First-principles data

crystal, symmetry, case, experiment, method, remark, result
MgAgSb, F-43m, -, -, LDA, -, DOS near E_F (about ±0.2 eV) 0.159 states/eV per atom; average v_F 7.302 10⁵ m/s
TiNbRu₂, P4/mmm, -, -, PBE, -, DOS near E_F (about ±0.2 eV) 0.808 states/eV per atom; average v_F 3.362 10⁵ m/s
B2 TiRu, Pm-3m, -, -, PBEsol, -, DOS near E_F (about ±0.2 eV) 0.268 states/eV per atom; average v_F 6.644 10⁵ m/s; ħω_p (directional average) 4.975 eV; orientation-averaged ρλ product 14.48 10⁻¹⁶ Ω m²
TaMo, Pm3̄m, using the WMo cell parameters, -, MS2, -, DOS near E_F (about ±0.2 eV) 0.525 states/eV per atom
CaPd₂P₂, I4/mmm, -, -, PBEsol, -, DOS near E_F (about ±0.2 eV) 0.361 states/eV per atom; Hill-averaged shear modulus G_H 52.55 GPa; E_VRH 138.6 GPa; single-crystal elastic constant C11 198.9 GPa; single-crystal elastic constant C12 64.27 GPa; single-crystal elastic constant C13 104.2 GPa
rock salt ZrN, -, -, "ZrN (Fm-3m): plasma energy 7.66 eV (film, 295 K, Drude-Lorentz fit to published optical spectra)", PBEsol, -, DOS near E_F (about ±0.2 eV) 0.326 states/eV per atom; average v_F 10.38 10⁵ m/s; ħω_p (directional average) 8.936 eV; orientation-averaged ρλ product 6.548 10⁻¹⁶ Ω m²
epsilon-Ti2N, P42/mnm, "+2.4% uniaxial strain along [110], other dimensions held", -, r2SCAN, -, DOS near E_F (about ±0.2 eV) 0.466 states/eV per atom; ħω_p (directional average) 3.788 eV; orientation-averaged ρλ product 13.24 10⁻¹⁶ Ω m²; energy relative to the unstrained structure 8.611 meV atom⁻¹; uniaxial stress (tension positive) 9.068 GPa
L11 PtAg, R3̄m, -, -, AM05, -, DOS near E_F (about ±0.2 eV) 0.385 states/eV per atom; average v_F 8.562 10⁵ m/s
SnSi₇, P3m1, using the GeSi₇ cell parameters, -, PBEsol, -, DOS near E_F (about ±0.2 eV) 0.110 states/eV per atom
Ni₂Ga₃, P3̄m1, -, -, SCAN, -, DOS near E_F (about ±0.2 eV) 0.244 states/eV per atom
SnSi₂CGe₂(100) slab, Imm2, film thickness 5.8 Å, -, PBEsol, -, DOS near E_F (about ±0.2 eV) 0.305 states/eV per atom
Sc₃InB, Pm3̄m, using the Sc₃InN cell parameters, -, rev-vdW-DF2, -, DOS near E_F (about ±0.2 eV) 0.927 states/eV per atom
C15 NaPt₂, Fd3̄m, -, -, WC, doubtful, DOS near E_F (about ±0.2 eV) 0.407 states/eV per atom
hcp Hf, P63/mmc, at 4.5 GPa, -, MS2, -, DOS near E_F (about ±0.2 eV) 0.723 states/eV per atom; average v_F 3.849 10⁵ m/s
CoAuAl₂, Fm3̄m, using the CoCuAl₂ cell parameters, -, PBE, -, DOS near E_F (about ±0.2 eV) 0.551 states/eV per atom; average v_F 5.443 10⁵ m/s; largest atomic spin magnetic moment 0.000 μB
Ni₃Pb, Pm3̄m, -, -, PBEsol, "doubtful: the average over energy may be far from the value at the Fermi level itself, and can even change the other way", DOS near E_F (about ±0.2 eV) 0.718 states/eV per atom; average v_F 1.361 10⁵ m/s